First-principles data

Compound & Symmetry & Case & Method & Remark & Result & experimental value \\
\hline
GdLa7O12 & No. 24 & (011)-oriented surface, Gd-terminated, with 3 O beneath, from the bulk band edges & HSE06 & - & surface IP 5.3 eV & - \\
Y4GePTe2 & P2/m & - & r²SCAN+rVV10 & - & average Bader charge of Y 1.75 e; average Bader charge of Ge -2.14 e; average Bader charge of P -2.02 e; average Bader charge of Te -1.41 e & - \\
Hf2Pd2Cu2InGa & P-4m2 & - & r2SCAN & - & EFG Vzz (Pd) 1.70 ×10²¹ V/m²; electric field gradient asymmetry η at the palladium nucleus 0.71; modulus of the palladium nuclear quadrupole coupling e²Qq/h 27.1 MHz; highest ν_NQR(Pd) 7.52 MHz; EFG Vzz (Cu) 0.54 ×10²¹ V/m²; electric field gradient asymmetry η at the copper nucleus 0.76 & - \\
amorphous Ge20P12In8Se60 & - & - & r2SCAN & a learned potential made the glass & total dielectric constant (electronic + ionic) 10.633 & - \\
Sn2AsSe4 & No. 9 & - & r²SCAN+rVV10 & - & N(EF) including spin-orbit coupling 0.12 per eV per atom & - \\
Mg2NiCd & Fm-3m & - & HSE06 & - & c44 50.19 GPa; Hill-averaged Poisson ratio 0.333 & - \\
BaGe4O9 & P321 & - & r2SCAN & - & second-order elastic constant C11 156 GPa; second-order elastic constant C12 68.8 GPa; second-order elastic constant C13 65.0 GPa; second-order elastic constant C33 183 GPa; second-order elastic constant C44 52.3 GPa; second-order elastic constant C14 3.8 GPa & - \\
YB6 (yttrium hexaboride) & No. 221 & - & r2SCAN & - & ω_max 1346 cm^-1; average phonon frequency 607 cm^-1; ΘD from the first moment of the phonon DOS 1165 K; largest gap in the phonon spectrum 199 cm^-1; zero-point energy (ZPE) 113.0 meV per atom; constant-volume specific heat capacity at 298 K 0.614 J g⁻¹ K⁻¹ & Debye temperature 706 K (CaB6-type cubic, single crystal, calorimetric, low-temperature specific heat) \\
PtMoTa2 & No. 123 & - & r2SCAN & - & N(EF) including spin-orbit coupling 0.79 per eV per atom & - \\
Cd3ZnSTe3 & No. 8 & - & PBEsol+D3 & - & volume 29 Å³ per atom & - \\
Mg5AgZn2 & I4/mcm & - & r2SCAN & - & nearest-neighbour spacing d(Zn–Zn) 2.50 Å; shortest Mg–Zn distance 2.78 Å; shortest Mg–Ag distance 2.91 Å & - \\
ZnIn2Se3S & P1 & electrons & HSE06 + SOC & - & 300 K Seebeck coefficient when doped to 1e+18 carriers per cubic centimeter -269 uV/K; 300 K Seebeck coefficient when doped to 1e+19 carriers per cubic centimeter -104 uV/K; 300 K Seebeck coefficient when doped to 1e+20 carriers per cubic centimeter -28 uV/K & - \\
Pd3Zr2Ca & No. 123 & - & r2SCAN & - & EFG Vzz (Ca) -2.97 ×10²¹ V/m²; electric field gradient asymmetry η at the calcium nucleus 0.00; modulus of the calcium nuclear quadrupole coupling e²Qq/h 2.93 MHz; highest ν_NQR(Ca) 0.628 MHz; EFG Vzz (Zr) 2.46 ×10²¹ V/m²; electric field gradient asymmetry η at the zirconium nucleus 0.00 & - \\
GaAs & P42/mnm & - & r²SCAN + SOC & The undoped crystal's own electrons and holes change the coefficient by 10 μV/K or more up to 10¹⁸ per cm³ at 900 K, and the second set's often at heavier doping and lower temperature too. Those values hang on the gap, and on giving electrons and holes the same relaxation time. r2SCAN usually makes a gap too narrow. HSE06 gives these bands a gap of 1.24 eV & intrinsic electrical conductivity in the a direction divided by the relaxation time at 600 K 0.00066 ×10¹⁸ per Ω m s; intrinsic electrical conductivity in the a direction divided by the relaxation time at 900 K 0.025 ×10¹⁸ per Ω m s; undoped electrical conductivity over relaxation time along the c axis at 600 K 0.00040 ×10¹⁸ per Ω m s; undoped electrical conductivity over relaxation time along the c axis at 900 K 0.016 ×10¹⁸ per Ω m s & - \\
SnSc4Ge2 & No. 122 & - & r2SCAN & - & interband imaginary permittivity ε″ at 3 eV 13; interband imaginary permittivity ε″ at 5 eV 9.0 & - \\
SnAl2Pt2RhY3 & No. 38 & 119Sn Mössbauer spectroscopy & r2SCAN & - & δ(Sn) relative to CaSnO3 or SnO2 1.72 mm/s; tin quadrupole splitting Δ 0.44 mm/s; EFG Vzz (Sn) -5.13 ×10²¹ V/m²; electric field gradient asymmetry η at the tin nucleus 0.52 & - \\